Computed values

r²SCAN+rVV10 run on Tl2CaUTe4 (thallium calcium uranium telluride) in P2/m, #10 finished: nearest neighbours (U–Te) = 3.04 Å, nearest neighbours (Ca–Te) = 3.16 Å, nearest neighbours (Tl–Te) = 3.38 Å
r2SCAN run on (11-20) GaGeCN surface in P3m1, #156 finished: surface ionization energy = 5.5 eV
HSE06 run on CoPSe in P213 finished: volume = 14 Å³ per atom
r²SCAN with HSE06's shift run on amorphous zinc indium tin oxide (Zn0.47In0.39Sn0.14O1.335) (remark: a learned potential made the glass) finished: refractive index at 633 nm = 2.126
r²SCAN+U run on LaMo(PO4)2 in P-3m1, #164 (remark: has imaginary modes; without LO-TO splitting) finished: highest zone-center phonon = 1139 cm⁻¹
r2SCAN run on Ca7La4Ge6 in C2/m, (100) surface, another cut finished: surface energy = 0.6 J/m²
r²SCAN shifted to the HSE06 gap run on Mg2ScPaN4 (magnesium scandium protactinium nitride) in P2/m, #10 finished: refractive index at long wavelengths = 2.52, electronic permittivity = 6.37, refractive index at 589 nm = 2.65, birefringence at long wavelengths = 0.190, birefringence at 589 nm = 0.210, Abbe number = 15
r2SCAN run on Ta-Fe compound Ta7Fe6 in R-3m, #166 (remark: metallic, and in good metals electrons carry most of the heat) finished: bulk over shear modulus = 2.10, longitudinal sound speed = 4.89 km/s, transverse sound speed = 2.64 km/s, mean sound speed = 2.95 km/s, Debye temperature = 357 K, minimum lattice thermal conductivity = 0.94 W/(m K)
r²SCAN with HSE06 band edges run on PdIn/Ga2AsP(110) metal-semiconductor junction (remark: this method failed a lab check: a barrier's change between two contacts on one III–V crystal; this method failed a lab check: a barrier's change between two nitrides or other such compounds on Si or Ge) finished: electron barrier = 1.15 eV, hole barrier = 0.659 eV
r²SCAN+SOC run on Mn(SO4)2 in C2/m finished: magnetic anisotropy constant = 0.14 MJ/m³, magnetic anisotropy energy = 0.12 meV per magnetic atom
r2SCAN run on SrZnF4 in I41/a, at 300 K finished: frequency below which heat is carried (50%) = 47 cm-1, frequency below which heat is carried (90%) = 173 cm-1
r²SCAN+rVV10 run on Ag3VTe4 (silver vanadium telluride) in P-43m, #215, (311) slab (remark: may be polar) finished: surface energy = 0.5 J/m²
PBEsol+DMFT at 600 K with no U on the anions, paramagnetic run on YMnO3 (yttrium manganese oxide) in P63cm, #185, double counting: following, bands: pbesol, kelvin: 600 finished: paramagnet's gap by DMFT = 0.7 eV, paramagnet's largest lasting local moment along one axis by DMFT = 3.85 μB, largest instantaneous local moment along one axis by DMFT = 3.96 μB; vs experimental value: YMnO3 (P63cm): optical gap 1.35 eV (powder, absorption edge)
r2SCAN run on YSF in R-3m, #166 finished: gap slope with pressure = -20.2 meV/GPa, calculated gap slope with log volume = 1.67 eV, calculated least direct gap slope with log volume = 1.45 eV, hydrostatic bulk modulus = 82.5 GPa
r2SCAN run on ThCrB4 in Pbam finished: elastic constant (C11) = 481 GPa, elastic constant (C12) = 41.4 GPa, elastic constant (C13) = 130 GPa, elastic constant (C22) = 485 GPa, elastic constant (C23) = 129 GPa, elastic constant (C33) = 363 GPa
r²SCAN+U run on BaSrFe4O8 (barium strontium iron oxide) in P-31m, #162, neutral Fe-site vacancy, Fe-rich limit finished: change of net moment = 2 μB
r²SCAN+rVV10 with HSE06 band edges run on bilayer with ZrSeS on top of PtTeSe (remark: this method failed a lab check: barrier for holes) finished: hole barrier from the lower sheet into the upper = 0.555 eV
LDA run on TaRuAs (tantalum ruthenium arsenide) in F-43m, #216 finished: hole mass (harmonic mean over directions) = 0.609 m_e
BEEF-vdW run on ScAlN2 (scandium aluminum nitride) in R3m, #160, (0001) biaxial strain, ε = +2% finished: energy relative to the unstrained cell = 9.518 meV/atom, mean in-plane stress, positive in tension = 5.899 GPa
r²SCAN and r²SCAN+rVV10 run on Ba2Ca2SbAsO in I4mm, #107 finished: highest polar longitudinal frequency = 343 cm-1
Boltzmann equation in r²SCAN+U run on K2NiTiO4 (potassium nickel titanium oxide) in Pca21, #29, temperature: 300 finished: mean width of the phonons, as a share of their frequency, at 300 K by the Boltzmann equation in r2SCAN+U = 9.22 %
r²SCAN+rVV10 run on RbPrSeS in R3m, #160 finished: formation energy = -2.1 eV per atom
r2SCAN run on Ca2AgSbS4 in Fmm2, #42 finished: largest electrons' part of the Pockels coefficient = 1.47 pm/V
r2SCAN run on Ir-Ga-Al compound IrGaAl4 in I41/amd, #141 finished: plasma frequency = 5.35 eV, rms Fermi velocity = 8.08 ×10⁵ m/s, resistivity times mean free path = 15.3 ×10⁻¹⁶ Ω m², lowest plasma frequency = 5.27 eV, highest plasma frequency = 5.50 eV, resistivity times mean free path along best axis = 14.8 ×10⁻¹⁶ Ω m²
r²SCAN+U run on Zn2MnO4 (zinc manganese oxide) in P4322, #95, at a temperature of 600 K finished: frequency below which heat is carried (50%) = 57 cm-1, frequency below which heat is carried (90%) = 97 cm-1
r2SCAN run on MgIrAsO6 in P-31c, #163 finished: quadrupole coupling size (As) = 21.0 MHz, highest NQR line (As) = 10.5 MHz, field gradient Vzz (O) = -9.34 ×10²¹ V/m², field gradient's asymmetry (O) = 0.65, quadrupole coupling size (O) = 5.78 MHz, highest NQR line (O) = 1.62 MHz
r²SCAN+rVV10 run on SrSmCuSe3 in Cmcm (remark: 4f levels left out) finished: energy above hull = 0.0 meV/atom, density = 6.02 g/cm³
r2SCAN run on Sr6TiO8 (strontium titanium oxide) in Fm-3m, #225 finished: calculated least direct gap = 3.79 eV
PET-OMAD-S (machine-learned potential) run on Sc2Ti3N4 (scandium titanium nitride) in P-3m1, #164 finished: formation energy = -1.8 eV per atom
r²SCAN+rVV10 with HSE06 band edges run on cubic TaN(100) on top of AlInAs2(100) [zincblende (110)] (remark: this method failed a lab check: a barrier's change between two metals on one substrate) finished: electron barrier = 1.02 eV, hole barrier = 0.38 eV
rev-vdW-DF2 run on CaZn2AlSi (calcium zinc aluminum silicide) in I-4m2, #119, (100) slab, slab thickness = 4.0 Å (remark: doubtful) finished: work function = 4.5 eV
MACE-MPA-0 (machine-learned potential) run on ScAuGe in P63mc, +1% uniaxial strain along [11-20], other dimensions held finished: energy relative to the unstrained cell = 0.916 meV/atom, uniaxial stress, positive in tension = 1.534 GPa